orthorhombic Rh2IrO6 (space group Pnnm) / r2SCAN meta-GGA / principal component of the electric field gradient at the rhodium site: 5.36 ×10²¹ V/m² / asymmetry parameter of the electric field gradient at Rh: 0.87
tetragonal SrMoAsO2 (space group P4/mmm) / r2SCAN meta-GGA / density of electronic states g(E) within roughly 0.2 eV on either side of the Fermi level: 0.344 states/eV per atom
CoPS3 (space group C2/m) / BLYP (remark: it relaxed far from the starting structure) / unit-cell parameter a: 5.916 Å / unit-cell edge length b: 10.245 Å / unit-cell edge length c: 13.080 Å / lattice parameter β: 100.82 degrees [experiment: a = 5.901 Å (on the paper's own axes)]
Mn2FeCuN (space group P4/mmm) / r2SCAN meta-GGA / mean interband ε″ (800–2500 nm): 24
monoclinic yttrium monocarbide (space group C2/m) / vdW-DF3-opt2 / theoretical density: 4.37 g/cm³ / energy above the lowest-energy combination of other phases: 87 meV atom⁻¹ / electronic DOS g(E_F): 0.39 per eV per atom
gamma-bismuth triborate, V_Bi center / r2SCAN with HSE06 band edges / E_ZPL (electron capture, initial charge -2): 2.97 eV / d_FC (electron capture, initial charge state -2): 1.38 eV / average vibrational quantum for electron capture by a centre of charge -2: 109 meV / classical electron capture barrier for charge state -2: 0.46 eV / peak photon energy emitted if electron capture by the -2 charge state is radiative: 1.60 eV / PL FWHM (300 K, electron capture, initial charge -2): 0.93 eV
rhombohedral Ru3Rh3Co (space group R3m) / DFT (PBEsol) / magnetic moment per atom: 0.3 Bohr magnetons per atom
triclinic Na2AgMnCl6 (space group P1) / r2SCAN+U / mean atomic volume: 23 Å3/atom
tetragonal Mn4Ir2GaSi (space group P-4m2), Mössbauer hyperfine parameters of 193Ir / r2SCAN meta-GGA / δ(Ir) relative to metallic Ir: 0.19 mm/s
cubic Ge(110)/tetragonal CdSnP2(110) / r2SCAN+rVV10 with HSE06 band edges / VBM of Ge relative to CdSnP2: 0.80 eV / CBM of Ge relative to CdSnP2: 0.27 eV
Zr5Bi (space group P21/m), no spin / r2SCAN meta-GGA / theoretical density: 7.89 g/cm³ / energy of cohesion: 5.28 eV per atom / electronic DOS g(E_F): 0.744 per eV per atom
Eu2Mn(BO3)2 (space group C2/m) / r2SCAN+U shifted to the HSE06 gap / n_b(589 nm): 2.02 / c-axis refractive index at 589 nm: 2.02 / refractive index n at 589 nm for polarisation normal to (100): 2.15